Ta2TiO6 (No. 136) / r2SCAN+U / E_hull 18 meV per atom / volumetric mass density 7.92 g/cm³ / energy of formation including the spin-orbit interaction -3.135 eV atom⁻¹
KCr(SO4)2 (P-3) / r2SCAN+U / average on-site harmonic force constant for potassium 26 N/m / average on-site harmonic force constant for chromium 373 N/m / average on-site harmonic force constant for sulfur 1227 N/m / average on-site harmonic force constant for oxygen 377 N/m
InSiTe3 (P-31m), at 300 K / r2SCAN+rVV10 / a-axis phonon thermal conductivity κph 2.4 W/m·K / κph ∥ b 2.4 W/m·K / lattice part of the thermal conductivity along c 0.91 W/m·K [experiment: InSiTe3 (P-3): thermal conductivity = 0.75 W/(m K) (polycrystal, 95% dense, 295 K, laser flash)]
interface of β-AlGaO3 with β-Al1.25In0.5Ga0.25O3, strained to β-Ga2O3 (010) / a dielectric-dependent hybrid + SOC (remark: this method failed a lab check: barrier for holes) / valence-band offset (β-AlGaO3 minus β-Al1.25In0.5Ga0.25O3) 0.156 eV